Calculated properties

trigonal YGaN₂ (P3m1), (0001) in-plane biaxial strain of -3%, no out-of-plane cell relaxation / PBE / average electron effective mass: 0.16 mₑ
triclinic SOCl₂ (thionyl dichloride) (P-1) / r2SCAN+D4 / calculated energy gap: 3.81 eV
orthorhombic SrTlAs (Pnma) / HSE06 / calculated energy gap: 0.59 eV
Mn3Fe3Si2 (Im-3m) / PBE / calculated energy gap: 0.00 eV
MgCd3 (R-3m) / r2SCAN / cell volume per atom: 21.7 Å³/atom [experiment: MgCd3 (P63/mmc): volume 21.22 Å³/atom (diffraction)]
BaMgSiO4 (P63) / r2SCAN / calculated direct band gap: 4.84 eV
CoPO3F (P63mc) / r2SCAN+U+rVV10 / enthalpy of formation: -2.22 eV per atom
cubic BaCaAuBi (F-43m), nonmagnetic calculation / r2SCAN+rVV10 / cell volume per atom: 31.3 Å³/atom